First-principles data

## triclinic Cl₅Cu₄S₂ in P1̄
r2SCAN meta-GGA results
remark: metallic, and in good metals electrons carry most of the heat
B/G ratio: 2.50
P-wave velocity VP: 3.42 km s⁻¹
transverse acoustic velocity: 1.75 km s⁻¹
mean sound velocity vm: 1.96 km s⁻¹
Debye temperature: 206 K
minimum lattice thermal conductivity κ_min: 0.48 W/(m K)

## La6AgAl in I4/mmm
r2SCAN meta-GGA results
remark: metallic, and in good metals electrons carry most of the heat
B/G ratio: 2.01
P-wave velocity VP: 3.14 km s⁻¹
transverse acoustic velocity: 1.72 km s⁻¹
mean sound velocity vm: 1.92 km s⁻¹
Debye temperature: 180 K
minimum lattice thermal conductivity κ_min: 0.37 W/(m K)

## monoclinic HfMg₂O₄ in C2/m
r2SCAN meta-GGA results
B/G ratio: 2.21
P-wave velocity VP: 6.51 km s⁻¹
transverse acoustic velocity: 3.46 km s⁻¹
mean sound velocity vm: 3.87 km s⁻¹
Debye temperature: 493 K
minimum lattice thermal conductivity κ_min: 1.4 W/(m K)

## PdCuAl in Cmcm
r2SCAN meta-GGA results
remark: metallic, and in good metals electrons carry most of the heat
B/G ratio: 2.84
P-wave velocity VP: 5.44 km s⁻¹
transverse acoustic velocity: 2.66 km s⁻¹
mean sound velocity vm: 2.99 km s⁻¹
Debye temperature: 376 K
minimum lattice thermal conductivity κ_min: 1.1 W/(m K)

## tetragonal CoLa₂NRh in P4/mmm
r2SCAN meta-GGA results
remark: metallic, and in good metals electrons carry most of the heat
B/G ratio: 2.72
P-wave velocity VP: 4.57 km s⁻¹
transverse acoustic velocity: 2.27 km s⁻¹
mean sound velocity vm: 2.55 km s⁻¹
Debye temperature: 283 K
minimum lattice thermal conductivity κ_min: 0.70 W/(m K)

## tetragonal SiTi₃ in P4₂/n
r2SCAN meta-GGA results
remark: metallic, and in good metals electrons carry most of the heat
B/G ratio: 1.84
P-wave velocity VP: 7.24 km s⁻¹
transverse acoustic velocity: 4.07 km s⁻¹
mean sound velocity vm: 4.52 km s⁻¹
Debye temperature: 531 K
minimum lattice thermal conductivity κ_min: 1.3 W/(m K)

## rhombohedral Ga₂Rh₇Sr₃ in R3̄m
r2SCAN meta-GGA results
remark: metallic, and in good metals electrons carry most of the heat
B/G ratio: 2.30
P-wave velocity VP: 4.81 km s⁻¹
transverse acoustic velocity: 2.52 km s⁻¹
mean sound velocity vm: 2.82 km s⁻¹
Debye temperature: 319 K
minimum lattice thermal conductivity κ_min: 0.79 W/(m K)

## SrRhAl4 in Pmma
r2SCAN meta-GGA results
remark: metallic, and in good metals electrons carry most of the heat
B/G ratio: 1.43
P-wave velocity VP: 5.54 km s⁻¹
transverse acoustic velocity: 3.33 km s⁻¹
mean sound velocity vm: 3.69 km s⁻¹
Debye temperature: 406 K
minimum lattice thermal conductivity κ_min: 0.93 W/(m K)

## tetragonal MgNiPt₂ in P4/mmm
r2SCAN meta-GGA results
remark: metallic, and in good metals electrons carry most of the heat
B/G ratio: 2.22
P-wave velocity VP: 4.57 km s⁻¹
transverse acoustic velocity: 2.43 km s⁻¹
mean sound velocity vm: 2.71 km s⁻¹
Debye temperature: 334 K
minimum lattice thermal conductivity κ_min: 0.90 W/(m K)

## tetragonal Ge₂NiRhY in P4/nmm
r2SCAN meta-GGA results
remark: metallic, and in good metals electrons carry most of the heat
B/G ratio: 2.02
P-wave velocity VP: 5.48 km s⁻¹
transverse acoustic velocity: 2.99 km s⁻¹
mean sound velocity vm: 3.33 km s⁻¹
Debye temperature: 390 K
minimum lattice thermal conductivity κ_min: 0.99 W/(m K)

## orthorhombic La₂S₅SnZn in Cmc2₁
r2SCAN meta-GGA results
B/G ratio: 2.41
P-wave velocity VP: 4.55 km s⁻¹
transverse acoustic velocity: 2.35 km s⁻¹
mean sound velocity vm: 2.63 km s⁻¹
Debye temperature: 275 K
minimum lattice thermal conductivity κ_min: 0.63 W/(m K)

## tetragonal Al₄Co₃Mn in P4/mmm
r2SCAN meta-GGA results
remark: metallic, and in good metals electrons carry most of the heat
B/G ratio: 1.29
P-wave velocity VP: 6.95 km s⁻¹
transverse acoustic velocity: 4.29 km s⁻¹
mean sound velocity vm: 4.73 km s⁻¹
Debye temperature: 617 K
minimum lattice thermal conductivity κ_min: 1.7 W/(m K)

## monoclinic RhY₂Zn in P2₁/m
r2SCAN meta-GGA results
remark: metallic, and in good metals electrons carry most of the heat
B/G ratio: 3.89
P-wave velocity VP: 4.03 km s⁻¹
transverse acoustic velocity: 1.77 km s⁻¹
mean sound velocity vm: 1.99 km s⁻¹
Debye temperature: 211 K
minimum lattice thermal conductivity κ_min: 0.53 W/(m K)

## orthorhombic InMg₆Pd₅ in Immm
r2SCAN meta-GGA results
remark: metallic, and in good metals electrons carry most of the heat
B/G ratio: 3.12
P-wave velocity VP: 4.46 km s⁻¹
transverse acoustic velocity: 2.11 km s⁻¹
mean sound velocity vm: 2.38 km s⁻¹
Debye temperature: 277 K
minimum lattice thermal conductivity κ_min: 0.74 W/(m K)

## rhombohedral AgAu₄CaIn₂ in R3̄m
r2SCAN meta-GGA results
remark: metallic, and in good metals electrons carry most of the heat
B/G ratio: 4.89
P-wave velocity VP: 2.52 km s⁻¹
transverse acoustic velocity: 1.01 km s⁻¹
mean sound velocity vm: 1.14 km s⁻¹
Debye temperature: 124 K
minimum lattice thermal conductivity κ_min: 0.34 W/(m K)

## 2H-Se₂W
r2SCAN+rVV10 results
B/G ratio: 1.37
P-wave velocity VP: 3.36 km s⁻¹
transverse acoustic velocity: 2.04 km s⁻¹
mean sound velocity vm: 2.25 km s⁻¹
Debye temperature: 245 K
minimum lattice thermal conductivity κ_min: 0.55 W/(m K)
expt.: Debye temperature 235 K (polycrystal, calorimetric, relaxation calorimetry)

## triclinic F₁₂Ta₂V in P1̄
r2SCAN+U+rVV10 results
B/G ratio: 1.43
P-wave velocity VP: 2.90 km s⁻¹
transverse acoustic velocity: 1.75 km s⁻¹
mean sound velocity vm: 1.93 km s⁻¹
Debye temperature: 242 K
minimum lattice thermal conductivity κ_min: 0.63 W/(m K)

## rhombohedral As₈AuPd₃ in R3̄
r2SCAN meta-GGA results
remark: metallic, and in good metals electrons carry most of the heat
B/G ratio: 2.05
P-wave velocity VP: 4.85 km s⁻¹
transverse acoustic velocity: 2.63 km s⁻¹
mean sound velocity vm: 2.94 km s⁻¹
Debye temperature: 329 K
minimum lattice thermal conductivity κ_min: 0.80 W/(m K)

## trigonal S₂SeTl₆ in P31m
r2SCAN+rVV10 results
B/G ratio: 2.25
P-wave velocity VP: 2.05 km s⁻¹
transverse acoustic velocity: 1.08 km s⁻¹
mean sound velocity vm: 1.21 km s⁻¹
Debye temperature: 117 K
minimum lattice thermal conductivity κ_min: 0.25 W/(m K)

## triclinic Li₂C₂N₈·2H₂O in P1̄
r2SCAN+rVV10 results
B/G ratio: 2.86
P-wave velocity VP: 5.37 km s⁻¹
transverse acoustic velocity: 2.62 km s⁻¹
mean sound velocity vm: 2.95 km s⁻¹
Debye temperature: 410 K
minimum lattice thermal conductivity κ_min: 1.3 W/(m K)

## hexagonal Ir₃Sn₂Sr in P6/mmm
r2SCAN meta-GGA results
remark: metallic, and in good metals electrons carry most of the heat
B/G ratio: 1.87
P-wave velocity VP: 4.52 km s⁻¹
transverse acoustic velocity: 2.52 km s⁻¹
mean sound velocity vm: 2.81 km s⁻¹
Debye temperature: 307 K
minimum lattice thermal conductivity κ_min: 0.71 W/(m K)

## monoclinic C₈H₁₅Cl₃HgN₂ in Cc
r2SCAN+rVV10 results
B/G ratio: 2.94
P-wave velocity VP: 2.64 km s⁻¹
transverse acoustic velocity: 1.28 km s⁻¹
mean sound velocity vm: 1.44 km s⁻¹
Debye temperature: 193 K
minimum lattice thermal conductivity κ_min: 0.59 W/(m K)

## Y2Rh2Bi in P4/mbm
r2SCAN meta-GGA results
remark: metallic, and in good metals electrons carry most of the heat
B/G ratio: 3.14
P-wave velocity VP: 4.01 km s⁻¹
transverse acoustic velocity: 1.90 km s⁻¹
mean sound velocity vm: 2.13 km s⁻¹
Debye temperature: 228 K
minimum lattice thermal conductivity κ_min: 0.56 W/(m K)

## Ni3TiSe2S2 in Cmm2
r2SCAN meta-GGA results
B/G ratio: 1.68
P-wave velocity VP: 3.80 km s⁻¹
transverse acoustic velocity: 2.19 km s⁻¹
mean sound velocity vm: 2.43 km s⁻¹
Debye temperature: 268 K
minimum lattice thermal conductivity κ_min: 0.63 W/(m K)